Reported measurements

Ca2CuO2Cl2 (I4/mmm, 14 atoms per cell, single crystal, 293 K, single-crystal X-ray diffraction) by measurement -> cell volume V 224.9 Å³
CoCN2 (P63/mmc, 8 atoms per cell, 293 K, diffraction) by measurement -> cell volume V 83.95 Å³
K3SiTe3 (C2/m, Z = 4, diffraction) by measurement -> cell volume V 1040 Å³
KV3Se2O12 (P63, Z = 2, 298 K, diffraction) by measurement -> cell volume V 500.6 Å³
Na2S (anti-fluorite, Fm-3m, 12 atoms per cell) by measurement -> cell volume V 277.2 Å³
Nd3Si2ClO8 (C2/c, 56 atoms per cell, diffraction) by measurement -> cell volume V 780.8 Å³
Dy4CrGa12 (Im-3m, 34 atoms per cell, 295 K, diffraction) by measurement -> cell volume V 629.9 Å³
C4H8PONCl4 (P21/c, Z = 4, 298 K, diffraction) by measurement -> cell volume V 991.3 Å³
NdN (Fm-3m, Z = 4, diffraction) by measurement -> cell volume V 136.7 Å³
TlB3O5 (P212121, Z = 4, diffraction) by measurement -> cell volume V 438.6 Å³
Rb2MoI6O18 (R-3, hexagonal axes, Z = 3, diffraction) by measurement -> cell volume V 1285 Å³
U (γ, bcc, Im-3m, 2 atoms per cell, high-temperature phase) by measurement -> cell volume V 43.8 Å³
DyCrO3 (Pnma, Z = 4, powder, 295 K, X-ray Rietveld) by measurement -> cell volume V 220.2 Å³
C10H7N (P-1, Z = 4, 296 K, diffraction) by measurement -> cell volume V 667.8 Å³
C7H6O2S5 (P21, Z = 2, 293 K, diffraction) by measurement -> cell volume V 523 Å³
Dy2Zn17 (R-3m, hexagonal axes, 57 atoms per cell, diffraction) by measurement -> cell volume V 914.3 Å³
CuB2S4O16 (P-1, 23 atoms per cell, diffraction) by measurement -> cell volume V 283.6 Å³
Zr3Al2 (Zr3Al2 type, P42/mnm, Z = 4) by measurement -> cell volume V 407.4 Å³
Si2H2O3 (R-3, hexagonal axes, 84 atoms per cell, diffraction) by measurement -> cell volume V 1109 Å³
LuFe2O4 (R-3m, hexagonal axes, Z = 3, diffraction) by measurement -> cell volume V 259.2 Å³
Sn3N4 (Fd-3m, 56 atoms per cell, powder X-ray diffraction) by measurement -> cell volume V 732.5 Å³
CeC2 (I4/mmm, Z = 2, diffraction) by measurement -> cell volume V 97.57 Å³
LaIn4Ni (Cmcm, Z = 4, diffraction) by measurement -> cell volume V 546.8 Å³
KBr (rock salt, Fm-3m, Z = 4) by measurement -> cell volume V 287.1 Å³
TlLuSe2 (α-NaFeO2 type, R-3m, hexagonal axes, Z = 3) by measurement -> cell volume V 339.7 Å³
NiFe2O4 (Fd-3m, 56 atoms per cell, powder XRD) by measurement -> cell volume V 576.1 Å³
NaLa6OsI12 (R-3, hexagonal axes, Z = 3, diffraction) by measurement -> cell volume V 2526 Å³
SnTe (cubic, Fm-3m, 8 atoms per cell, 298 K) by measurement -> cell volume V 253.3 Å³
Sr2RuO4 (K2NiF4 type, I4/mmm, Z = 2, 295 K) by measurement -> cell volume V 190.9 Å³
Dy (hcp (α), P63/mmc, 2 atoms per cell, 297 K) by measurement -> cell volume V 63.12 Å³
Tb2O3 (D5_3 (bixbyite type), Ia-3, 80 atoms per cell) by measurement -> cell volume V 1225 Å³
K5HC2N4 (P4/ncc, 48 atoms per cell, 293 K, diffraction) by measurement -> cell volume V 912.4 Å³